{"formula": "ScMoFe4", "sg": "F-43m", "xc": "DFT (r2SCAN)", "plasma frequency [eV]": 3.11, "rms Fermi velocity [×10⁵ m/s]": 2.12, "resistivity times mean free path [×10⁻¹⁶ Ω m²]": 12.0, "spin polarisation of current [%]": -22}
{"formula": "413 MAX phase AlTi4N3", "case": "dilute solid solution of iron", "xc": "DFT (r2SCAN)", "remark": "it replaces Al", "heat of solution at saturation [eV]": 1.01, "change of volume [Å³ per solute atom]": -0.7, "solute moment [μB]": 3.0}
{"formula": "CrPd5", "sg": "P-62m", "xc": "DFT (r2SCAN)", "shear modulus [GPa]": 38.5, "Young's modulus [GPa]": 107, "Poisson ratio": 0.39, "density [g/cm³]": 10.9, "hydrostatic bulk modulus [GPa]": 170, "universal anisotropy index": 0.86}
{"formula": "Tl2TiS3", "sg": "P21/m", "xc": "r2SCAN+rVV10 shifted to the HSE06 gap", "refractive index at long wavelengths": 3.35, "electronic permittivity": 11.2, "refractive index at 589 nm": 3.97, "birefringence at long wavelengths": 0.136, "birefringence at 589 nm": 0.629, "onset of direct absorption at 1 per μm [eV]": 1.08}
{"formula": "La5BiSe4", "sg": "Immm", "xc": "r2SCAN+rVV10", "electrons per atom (filled shells, La 5d)": 2.1, "electrons per atom (filled shells, La 4f)": 0.2, "band centre from the Fermi level (filled shells, La 4f) [eV]": -2.14, "electrons per atom (filled shells, Bi 6s)": 1.5, "band centre from the Fermi level (filled shells, Bi 6s) [eV]": -11.00, "electrons per atom (filled shells, Bi 6p)": 3.6}
{"formula": "A15 Fe", "sg": "Pm-3n", "case": "+2.4% biaxial strain in the (001) plane", "xc": "hybrid DFT (HSE06)", "lowest optical phonon at the zone centre (negative if imaginary) [cm⁻¹]": -110.6}
{"formula": "CaMg3SiN4", "sg": "I41/a", "case": "calcium-on-magnesium antisite defect (CaMg), 16f lattice site located at 0.01, 0.38, 0.32", "xc": "r2SCAN with HSE06 band edges", "unpaired electrons (charge +1)": 1, "unpaired electrons (charge 0)": 0.00}
{"formula": "hexagonal dilithium peroxide", "case": "(11-20) biaxial strain, ε∥ = +2%, ε⊥ = 0", "xc": "hybrid DFT (HSE06)", "calculated band gap [eV]": 4.3, "experimental value": "unstrained LiO (P63/mmc): optical gap = 3.0 eV (powder, 295 K, UV/Vis diffuse reflectance)"}
{"formula": "monoclinic RbH2PO4", "sg": "P21/m", "case": "holes", "xc": "r2SCAN+SOC", "remark": "The holes are so heavy that they may hop rather than move in bands, which the calculation assumes", "highest power factor over relaxation time (300 K) [×10¹⁰ W/(m K² s)]": 8.2, "highest power factor over relaxation time (600 K) [×10¹⁰ W/(m K² s)]": 13, "highest power factor over relaxation time (900 K) [×10¹⁰ W/(m K² s)]": 13}
{"formula": "NaGaTe2", "sg": "I4/mcm", "xc": "hybrid DFT (HSE06)", "calculated least direct gap [eV]": 1.03}
{"formula": "Hf4Zr2GaBi2", "sg": "Amm2", "xc": "hybrid DFT (HSE06)", "volume [Å³ per atom]": 22}
{"formula": "a-Zr54Ti24Ni22", "xc": "DFT (r2SCAN)", "remark": "a learned potential made the glass; this method failed its lab check", "total thermal conductivity at 300 K [W/(m K)]": 5.08, "electronic thermal conductivity at 300 K [W/(m K)]": 4.47, "vibrational thermal conductivity at 300 K [W/(m K)]": 0.61}
{"formula": "Al7NAs6", "sg": "R3m", "xc": "PET-OMat-S (machine-learned potential)", "formation energy [eV per atom]": -0.4}
{"formula": "VRuIrZn", "sg": "F-43m", "xc": "DFT (r2SCAN)", "states at Fermi level with spin-orbit coupling [per eV per atom]": 0.14, "cohesive energy with spin-orbit coupling [eV/atom]": 5.10}
{"formula": "CuAu-I ordered In0.5Ga0.5As", "case": "silicon-vacancy pair (SiGa–VGa), modeled as an ordered alloy", "xc": "DFT (r2SCAN)", "remark": "Si_Ga–v_Ga(-2) can rearrange into a lower defect; Si_Ga–v_Ga can rearrange into a lower defect", "lowest energy found relative to the nearest pair (charge -2, 5.87 Å apart) [eV]": 0.26, "lowest energy found relative to the nearest pair (charge -2, 5.92 Å apart) [eV]": 0.29}
{"formula": "RbLaCr2O8", "sg": "P4/nnc", "xc": "hybrid DFT (HSE06)", "calculated least direct gap [eV]": 3.83, "calculated band gap with spin-orbit coupling [eV]": 3.83}